DFT results

Q: What does r2SCAN give for Gd4Ni6Al23 (space group No. 12)?
A: The enthalpy of formation is -0.53 eV/atom.

Q: What does r²SCAN+rVV10 give for Ba3Bi5 (space group No. 43)?
A: The enthalpy of formation is -0.90 eV/atom.

Task: estimate the r2SCAN result for a random alloy of La0.2Bi1.8Sn2O7 (space group Fd-3m) (remark: The cell didn't keep the structure that is given, since the atoms of one kind of site moved 0.35 Å together, so its values are those of a distorted form).
Answer: enthalpy of formation -1.75 eV/atom

Q: What does PET-OMat-S (machine-learned potential) give for MgLaNdCoCd (space group No. 47) (1:1 superlattice)?
A: The enthalpy of formation is -0.12 eV/atom.

Task: estimate the r2SCAN result for delafossite AgInO2 (space group R-3m).
Answer: enthalpy of formation -1.24 eV/atom

Q: What does RPBE give for alpha-cadmium arsenide (space group No. 142)?
A: The enthalpy of formation is -0.11 eV/atom.
In the lab, it shows a formation enthalpy of -41.84 kJ/mol, or -0.08673 eV/atom (tetragonal, 298 K).

Task: estimate the PBEsol result for B2 CoZr (space group No. 221) (remark: not the ground state).
Answer: enthalpy of formation -0.31 eV/atom
Measurements on it find a formation enthalpy of -71.6 kJ/mol (298 K, direct synthesis calorimetry).

Q: What does r²SCAN+rVV10 give for C14H8Cl2N2O4 (space group No. 2)?
A: The enthalpy of formation is -0.23 eV/atom.